formula, symmetry, system, functional, mean atomic volume [Å³/atom], experimental value
Rb2MgMnF6, P4/mmm, -, r2SCAN+U, 14, -
Rb2H(OH), Cm, -, r2SCAN+rVV10, 19, -
ZrVB2, P4/mmm, -, PBE, 12, -
CrNdOS, R-3m, -, r2SCANh, 18, -
Mn2SrSiAs, P4/mmm, -, r2SCAN, 20, -
zinc-blende cadmium telluride, F-43m, at 4 GPa, Stillinger-Weber (force field), 31, CdTe (F-43m) at ambient pressure: volume = 34.01 Å³/atom (diffraction)
palladium selenate, C2/c, -, r2SCAN+rVV10, 14, -
UCsSbO6, Imma, -, r2SCAN, 17, -
TiSiC2, P3m1, -1% uniaxial strain along [0001], PBEsol, 11, -
LuOI, P4/nmm, -, r2SCAN+D4, 23, "volume = 22.80 Å³/atom (293 K, diffraction)"
ThIrPd, I4/mmm, -, r2SCAN, 21, -
CuInTe2, I-42d, at 6 GPa, LDA, 26, CuInTe2 (I-42d) at ambient pressure: volume = 29.33 Å³/atom (diffraction)
Fe3GaN4, I-42m, -, r2SCAN, 11, -
cubic strontium fluoride, -, -, vdW-DF-C09, 16, volume = 15.54 Å³/atom (diffraction)
ScMnCaO4, C2, -, r2SCAN+U+rVV10, 11, -
SrRa2I6, P-62m, -, r2SCAN+rVV10, 41, -
RbSe, P63/m, -, r2SCAN, 38, -
Sn2Lu, Cmcm, -, r2SCAN, 25, -
PdMg3, Cmcm, -, r2SCAN, 19, "PdMg3 (P63cm): volume = 19.39 Å³/atom (293 K, diffraction)"
ZrHf2C2N, I4mm, -, PBEsol, 12, -
MnCs3F7, P4/mbm, -, r2SCAN, 20, volume = 19.84 Å³/atom (diffraction)
MgCuSn, F-43m, -, r2SCAN, 20, volume = 20.09 Å³/atom (diffraction)
divanadium phosphide, Pmmn, -, PBEsol, 12, -
sodium pyrosilicate, P-1, -, r2SCAN, 12, -
WS4, Cm, no spin, r2SCAN+rVV10, 21, -
Pt3AgO6, Cmmm, -, r2SCAN, 12, -
rock-salt scandium antimonide, -, -, PBE, 25, volume = 24.87 Å³/atom (diffraction)
GaIn3N4, R-3m, -, PBEsol, 12, -
Heusler Co2FeGe, Fm-3m, -, r2SCAN, 12, -
LiN2, P63/mmc, -, r2SCAN, 9, -
L21 SnFeRu2, -, -, r2SCAN+rVV10, 15, volume = 14.91 Å³/atom (diffraction)
thallous fluoride, P4/nmm, -, r2SCAN+rVV10, 20, volume = 21.91 Å³/atom (diffraction)